Measured properties

- UVC2 (Pnma, Z = 4): unit cell volume (measured) 192.3 Å³
- ScAs (NaCl type, Fm-3m, 8 atoms per cell): unit cell volume (measured) 162.8 Å³
- C7H7BrO (P21, Z = 2, 295 K, diffraction): unit cell volume (measured) 356.7 Å³
- KAlSi2O6 (leucite, I41/a, Z = 16, approximate): unit cell volume (measured) 2332 Å³
- GdFe4P12 (Im-3, Z = 2, X-ray diffraction): unit cell volume (measured) 473.6 Å³
- RbMnBr3 (P63/mmc, 10 atoms per cell, diffraction): unit cell volume (measured) 315.5 Å³
- CaSe (Fm-3m, 8 atoms per cell, X-ray diffraction): unit cell volume (measured) 207.1 Å³
- WO3 (P21/c, 32 atoms per cell, diffraction): unit cell volume (measured) 423.7 Å³
- La2Cu2O5 (Pbam, Z = 2, 296 K, diffraction): unit cell volume (measured) 225.3 Å³
- TlBiP2S6 (P21, Z = 2, 273 K, diffraction): unit cell volume (measured) 476.2 Å³
- HoPdAl (Pnma, 12 atoms per cell, 295 K, XRD): unit cell volume (measured) 233.1 Å³
- C5H8Br3InP (Pm, Z = 2, 120 K, diffraction): unit cell volume (measured) 588 Å³
- H2O2 (tetragonal, P41212, 16 atoms per cell): unit cell volume (measured) 130.6 Å³
- IrSb3 (skutterudite, Im-3, Z = 8): unit cell volume (measured) 791.8 Å³
- Pu5Rh4 (Pnma, 36 atoms per cell, diffraction): unit cell volume (measured) 773.7 Å³
- NaLiGe4O9 (Pca21, 60 atoms per cell, diffraction): unit cell volume (measured) 694.1 Å³